crystal & symmetry & system & method & result & expt. \\
\hline
Y$_{3}$TaO$_{7}$ & Cmcm, #63 & +4.5% shear strain between [001] and [100] & HSE12s & calculated E$_{g}$^dir 5.432 eV & - \\
IrPTe & Pmn2$_{1}$, #31 & - & DFT-r2SCAN & calculated E$_{g}$^dir 1.410 eV & - \\
Zn$_{2}$SnO$_{4}$ & I4$_{1}$/amd, #141 & at 9 GPa & DFT-PBEsol & calculated E$_{g}$^dir 1.060 eV & - \\
BeZnGe$_{2}$As$_{4}$ & I$\bar{4}$, #82 & - & DFT-HSE06 & calculated E$_{g}$^dir 1.566 eV; harmonic mean of the directional hole effective masses 0.169 m₀ & - \\
Ba$_{2}$CN$_{2}$I$_{2}$ (010) & C2/m, #12 & 9.5 Å film & HISS & calculated E$_{g}$^dir 4.570 eV & - \\
AgAsCO & P21/m & - & DFT (LDA) & calculated E$_{g}$^dir 1.045 eV & - \\
ordered In$_{0.6}$Al$_{0.4}$P & I$\bar{4}$m2, #119 & +1% biaxial strain in the (001) plane & DFT-HSE06 & calculated E$_{g}$^dir 2.060 eV & In0.6Al0.4P (alloy, P63mc): band gap = 2.23 eV (nanostructure, 300 K, photoluminescence) \\
SiS$_{2}$ & - & sheet & r²SCAN+D4 & calculated E$_{g}$^dir 2.425 eV & - \\
MgZnGeS4 & I-4 & - & DFT-HSE06 & calculated E$_{g}$^dir 3.602 eV; harmonic mean of the directional hole effective masses 0.646 m₀ & - \\
GeC & P6$_{3}$/mmc, #194 & -2.4% uniaxial strain along [0001] & evGW0@r²SCAN & calculated E$_{g}$^dir 0.829 eV & - \\
Cd$_{2}$ZnTe$_{3}$ (100) & C2, #5 & 6.7 Å film & DFT-HSE06 & calculated E$_{g}$^dir 2.356 eV & - \\
CdTiCl6 & R-3 & - & DFT-HSE06 & calculated E$_{g}$^dir 3.084 eV; median ħω of optical transitions 6.827 eV & - \\
CaLi4P2 & R-3m & - & DFT (LDA) & calculated E$_{g}$^dir 1.945 eV & - \\
Cu$_{2}$GeSeS$_{2}$ & Cc, #9 & - & r²SCANh & calculated E$_{g}$^dir 0.844 eV & - \\
C$_{6}$H$_{12}$S$_{2}$ & P$\bar{1}$, #2 & - & HSEsol & calculated E$_{g}$^dir 3.387 eV & - \\
C$_{14}$H$_{14}$N$_{4}$O$_{6}$ & P$\bar{1}$, #2 & at 6 GPa & TPSSh & calculated E$_{g}$^dir 3.113 eV & - \\
RbAuS & Cmcm, #63 & - & evGW0@PBEsol & calculated E$_{g}$^dir 3.490 eV & - \\
Sr$_{2}$CP$_{2}$BrI & Cm, #8 & - & GW (G₀W₀@r²SCAN) & calculated E$_{g}$^dir 3.155 eV & - \\
Zn4S2SeTe & Amm2 & - & DFT-HSE06 & calculated E$_{g}$^dir 1.754 eV & - \\
Ag$_{2}$GeSe$_{2}$Te & Cmc2$_{1}$, #36 & - & HISS+SOC & calculated E$_{g}$^dir 1.141 eV & - \\
ordered CaSe$_{0.8}$Te$_{0.2}$ & I4/m, #87 & - & M06 & calculated E$_{g}$^dir 4.201 eV & - \\
ZrSnSe$_{2}$S$_{2}$ & P$\bar{4}$, #81 & at 1.5 GPa & HSE06@PBE & calculated E$_{g}$^dir 2.003 eV & - \\
CaLu$_{2}$O$_{4}$ & Cmcm, #63 & - & DD-PBE0+SOC & calculated E$_{g}$^dir 5.727 eV & - \\
Ba$_{4}$BiSbO$_{8}$ & Cmmm, #65 & - & DFT-HSE06 & calculated E$_{g}$^dir 3.221 eV & - \\